Simulation summary

When MoZrV2Se8 (No. 10) (external pressure of 1 GPa) is calculated with r2SCAN+D3(BJ), the volume is 21.0 Å³/atom.
We ran PBEsol on Sr3Sn2GeF18 (R32) and found that its volume is 16.4 Å³/atom.
We ran HSE06 on SnGe3Si6 (No. 44) ((100) plane strained biaxially by +1.5%) and found that its volume is 22.7 Å³/atom.
When 2Ha-tantalum(IV) selenide (uniaxial [1-100] strain of +2.4%) is calculated with HSE06+D3(BJ), the volume is 21.0 Å³/atom. As measured, unstrained TaSe2 (P63/mmc) has a volume of 21.58 Å³/atom (diffraction).
When NaLa2TaO6 (P21/c) is calculated with HSE06, the volume is 13.9 Å³/atom.
When gamma-Cu3Sn (No. 225) is calculated with r2SCAN, the volume is 14.1 Å³/atom. Experiment gives Cu3Sn (Cmcm) a volume of 14.29 Å³/atom (293 K, diffraction).
When KH2N (No. 8) is calculated with HSE06, the volume is 14.2 Å³/atom. In experiments on KH2N (P21/m), the volume is 13.86 Å³/atom (diffraction).
We ran r2SCAN on Li2GaAlO4 (P2/m) and found that its volume is 8.4 Å³/atom.
We ran vdW-DF-C09 on HfRh2Ga (No. 139) and found that its volume is 15.2 Å³/atom.
We ran PBE0 on lutetium orthoaluminate perovskite and found that its volume is 9.9 Å³/atom.
When CaSbNO2 (No. 140) is calculated with WC, the volume is 12.3 Å³/atom.
When Ba3TiSn2O9 (No. 164) is calculated with r2SCAN-L, the volume is 13.7 Å³/atom.
We ran r2SCAN on molybdenum mononitride (No. 194) ((10-10) plane strained biaxially by +2.4%) and found that its volume is 10.3 Å³/atom. Measurements on unstrained MoN (P63mc) find a volume of 10.01 Å³/atom (diffraction).
When Dy(OH)2Cl (No. 11) is calculated with r2SCAN+rVV10, the volume is 11.5 Å³/atom. In experiments on it, the volume is 11.88 Å³/atom (140 K, diffraction).
When Sr6IrO (No. 162) (uniaxial [0001] strain of -0.8%) is calculated with PET-OMAD-S (machine-learned potential), the volume is 38.6 Å³/atom.
We ran r2SCAN+rVV10 on AgHf3S6 (No. 162) and found that its volume is 21.4 Å³/atom.